First-principles data

Task: estimate the PBE result for rutile-type RuO₂ (+2.25% uniaxial strain along [110], other dimensions held).
Answer: calculated E_gap 0.00 eV
In the lab, unstrained RuO2 (P42/mnm) shows a band gap of 0 eV (a metal, no gap).

Task: estimate the PBEsol result for RuGe₂ (Fm3̄m, no. 225) (on the lattice of RuCu2).
Answer: lowest zone-centre optic mode frequency (negative when imaginary) 199.5 cm⁻¹

Q: What does r2SCANh give for CuBS₂ (C222, no. 21)?
A: The calculated minimum direct energy gap is 2.72 eV, the density is 4.09 g/cm³ and the decomposition energy ΔEd (compound minus competing phases) is 27 meV/atom.
As measured, CuBS2 (I-42d) has a band gap of 3.61 eV (powder, UV-Vis diffuse reflectance).

Task: estimate the r2SCAN+U result for CuNiF₅ (C2, no. 5).
Answer: energy gain of the FM state over the most stable alternative spin configuration -99 meV per magnetic atom

Q: What does HSE06 give for Be2BCN (P63/mmc)?
A: The calculated minimum direct energy gap is 4.12 eV and the density is 2.69 g/cm³.

Q: What does r2SCAN give for LiWO₃ (R3c, no. 161)?
A: The magnetic moment is 0.00 μ_B/atom.

Task: estimate the PBEsol result for PbIn₂Zr₂O₄ (P3̄m1, no. 164).
Answer: formation energy -2.06 eV/atom

Q: What does r2SCAN give for Pd₂HfTl (Fm3̄m, no. 225)?
A: The density is 13.82 g/cm³, the cohesive energy per atom is 4.65 eV/atom and the Fermi-level density of states is 0.539 per eV per atom.

Q: What does rev-vdW-DF2 give for a sheet of TaSnS4 (P2/m) (1 layer)?
A: The cleavage energy is 0.33 J m⁻².

Task: estimate the r2SCAN result for Li3AlF6 (R3).
Answer: density 2.93 g/cm³, decomposition energy ΔEd (compound minus competing phases) -22 meV/atom and cohesive energy per atom 4.83 eV/atom

Q: What does PBEsol give for ordered KMgSb₀.₅P₀.₅ (Imma, no. 74)?
A: The static εr is 13.3.

Task: estimate the VASP (PBEsol with hybrid band edges) result for CdTe with 8% MgTe, doped with 10^17 cm⁻³ P, grown at 750 °C with anion share 0.65.
Answer: log₁₀ of the valence-band hole concentration in cm⁻³ 16.90, acceptor level measured from the valence-band edge 0.0811 eV and supersaturation (μ − μ_sat) -0.148 eV